r²SCAN run on CuMg₂ (Fddd) finished: average volume per atom = 17.7 A^3/atom [measured: volume 18.22 Å³/atom (diffraction)]
OFR2 run on CoSi (Pnma), +1% uniaxial strain along [010] finished: average volume per atom = 11.4 A^3/atom